With RPBE, we obtain for ordered Sn0.5Ge0.25Si0.25 (P-4m2) an elastic constant C44 of 38.33 GPa, a polycrystalline Poisson's ratio ν (Hill average) of 0.225, an empirically predicted hardness HV of 4.725 GPa, a speed of sound (longitudinal, polycrystalline) of 4.317 km/s, a shear sound speed (polycrystalline) of 2.573 km/s and an elastic-constant Debye temperature TD of 273.8 K.
Calculations on 1T-silicon disulfide with r²SCAN yield a ΔEf of -0.63 eV atom⁻¹. When SiS2 (Ibam) is measured, the formation enthalpy is -250 kJ/mol (298 K, thermochemical tables).